mBEEF run on Ba2Er2O5 [No. 12], +2.25% biaxial strain in the (010) plane finished: magnetization M = 0.67 Bohr magnetons per atom
r²SCAN run on Ni3Ir2 [No. 166] finished: magnetization M = 0.72 Bohr magnetons per atom
GGA-PBEsol run on NiCo2Pd [No. 156] finished: magnetization M = 1.07 Bohr magnetons per atom
r²SCAN run on FeCoP [No. 189] finished: magnetization M = 0.74 Bohr magnetons per atom
r2SCAN+U run on NiVF6 [P-1] finished: magnetization M = 0.00 Bohr magnetons per atom
GGA-PBEsol run on Y2FeC [No. 71], spins alternating (110) planes finished: magnetization M = 0.00 Bohr magnetons per atom
PBEsol+SOC run on BaMn2Sb2 [No. 139], +2% uniaxial strain along [100] (remark: not the ground state) finished: magnetization M = 1.42 Bohr magnetons per atom
r²SCAN run on Rb10Pt9S14 [No. 160] finished: magnetization M = 0.00 Bohr magnetons per atom
r²SCAN run on PbZn8Sn3O16 [No. 3] finished: magnetization M = 0.00 Bohr magnetons per atom
GGA-PBEsol run on Pd7Ni5 [C2/m], (100) surface, 10.9 Å film finished: magnetization M = 0.50 Bohr magnetons per atom
BEEF-vdW run on D022 VPt3, +3% biaxial strain in the (100) plane, other dimensions held finished: magnetization M = 0.22 Bohr magnetons per atom [lab value: unstrained VPt3 (I4/mmm): saturation moment per atom 0.025 μB (4.2 K, high-field magnetization to 150 kOe)]
r²SCAN run on CuInTi4Se8 [No. 160] finished: magnetization M = 0.00 Bohr magnetons per atom
TASK run on CdCrSn [No. 129] finished: magnetization M = 0.00 Bohr magnetons per atom
r2SCAN+D3(BJ) run on ZrMo3S5Te3 [P3m1] finished: magnetization M = 0.07 Bohr magnetons per atom
HSE06 run on Cs2PbMnBr6 [No. 164] finished: magnetization M = 0.50 Bohr magnetons per atom
r²SCAN run on gamma′-Ni3Al [Pm-3m], +3.6% biaxial strain in the (110) plane, other dimensions held finished: magnetization M = 0.23 Bohr magnetons per atom [lab value: unstrained Ni3Al (L12, Pm-3m): saturation moment per atom 0.0575 μB]